DFT results

Q: What does DFT-PBEsol give for double perovskite Br6Cs2LuNa?
A: The V/N is 34.6 Å3/atom.

Q: What does r2SCAN+rVV10 give for La6BiP2S3 in C2/m?
A: The V/N is 27.9 Å3/atom.

Q: What does DFT-r2SCAN give for AsHfTi in #129?
A: The V/N is 17.2 Å3/atom.

Task: estimate the r2SCAN+rVV10 result for Pt2S6Si in #58.
Answer: V/N 17.4 Å3/atom

Q: What does DFT-r2SCAN give for PuS4Sc3 in #166?
A: The V/N is 18.8 Å3/atom.

Task: estimate the r2SCAN+rVV10 result for B2BaSe4 in #9.
Answer: V/N 24.1 Å3/atom

Task: estimate the DFT (LDA) result for Ag2Al2Mg in #12.
Answer: V/N 16.7 Å3/atom

Q: What does PET-OMat-S (machine-learned potential) give for L12 Ni3Ge in Pm-3m (+1.6% uniaxial strain along [111])?
A: The V/N is 11.5 Å3/atom.

Task: estimate the DFT-r2SCAN result for Rb2HgAsBr6 in Fm-3m.
Answer: V/N 34.1 Å3/atom

Task: estimate the DFT-r2SCAN result for TiMnCu4Ga2 in P4/mmm.
Answer: V/N 13.1 Å3/atom

Task: estimate the DFT-r2SCAN result for rosenhahnite (Ca3H2O10Si3).
Answer: V/N 11.6 Å3/atom
Measurements on it find a volume of 11.67 Å³/atom (diffraction).

Q: What does DFT-r2SCAN give for Mn5Al in Cmmm?
A: The V/N is 13.8 Å3/atom.

Q: What does SevenNet-0 (machine-learned potential) give for Sc2RuAgC in P4/mmm?
A: The V/N is 16.4 Å3/atom.

Q: What does CHGNet 0.3.0 (machine-learned potential) give for CdSe4TeZn4 in #160?
A: The V/N is 25.8 Å3/atom.

Task: estimate the r2SCAN+U result for F4FeLi2 in #14.
Answer: V/N 10.5 Å3/atom

Q: What does DFT-HSE06 give for PtNi2Ge4 in R-3m?
A: The V/N is 15.2 Å3/atom.

Task: estimate the DFT-r2SCAN result for Ag2BaGeSn in #107.
Answer: V/N 25.0 Å3/atom

Task: estimate the DFT-r2SCAN result for Zr4CoRh in I422.
Answer: V/N 19.3 Å3/atom

Task: estimate the DFT-r2SCAN result for AuPdV3 in #42.
Answer: V/N 14.4 Å3/atom

Q: What does DFT-HSE06 give for RbScS2 in R3m?
A: The V/N is 24.4 Å3/atom.
Experimentally, RbScS2 (R-3m) has a volume of 23.98 Å³/atom (293 K, diffraction).

Q: What does MACE-MPA-0 (machine-learned potential) give for Ge3SiV6Zr2 in #5?
A: The V/N is 15.5 Å3/atom.

Q: What does DFT-HSE06 give for Mg2InSbN4 in Pmn21?
A: The V/N is 13.9 Å3/atom.

Task: estimate the DFT-r2SCAN result for cesium tetrafluorooxovanadate(V) in #62.
Answer: V/N 17.4 Å3/atom
Experiment gives CsVOF4 (Pnma) a volume of 17.43 Å³/atom (diffraction).

Task: estimate the rVV10 result for Al4SSeTe2 in #160.
Answer: V/N 27.8 Å3/atom

Q: What does DFT-r2SCAN give for Mn2IrGe in P4/mmm?
A: The V/N is 14.1 Å3/atom.

Task: estimate the DFT-r2SCAN result for Ag4MgNi3O8 in R-3m.
Answer: V/N 11.4 Å3/atom

Task: estimate the DFT-HSE06 result for Ge2InO7Sc in #5 (ordering with C2 symmetry, 100% of pairs unlike).
Answer: V/N 12.7 Å3/atom

Task: estimate the r2SCAN+rVV10 result for C20H14O10Zn in #2.
Answer: V/N 9.2 Å3/atom
When it is measured, the volume is 9.52 Å³/atom (293 K, diffraction).

Q: What does DFT-r2SCAN give for Fe3IrLa4Si4 in #115?
A: The V/N is 20.7 Å3/atom.

Q: What does DFT-r2SCAN give for NbCoAl2 in P4/mmm?
A: The V/N is 14.0 Å3/atom.

Task: estimate the r2SCAN+U result for Cu3NiO6 in #148.
Answer: V/N 9.6 Å3/atom

Q: What does DFT-r2SCAN give for MgS2Zn in #33?
A: The V/N is 21.1 Å3/atom.